We ran r²SCAN+rVV10 on PaCsI₆ [R3̄m, #166] and found that its band centre from the valence band top (filled shells, I 5p) is -1.72 eV. We ran HSE06, with r²SCAN's spin-orbit correction on CuTaS3 [Pnma] and found that its calculated band gap in the cell is 1.14 eV. Experimentally, it has an optical gap of 1.0 eV (roughly, at an unstated temperature, by diffuse reflectance, on a powder). We ran PBEsol+D3(BJ) on Sr2AlGeP [P21/m] and found that its calculated band gap is 0.00 eV. We ran r2SCAN meta-GGA on Th₂N₂Te [I4/mmm, #139] and found that its mean Bader basin volume (Th) is 20.9 Å³, its mean Bader basin volume (N) is 14.1 Å³ and its mean Bader basin volume (Te) is 41.1 Å³.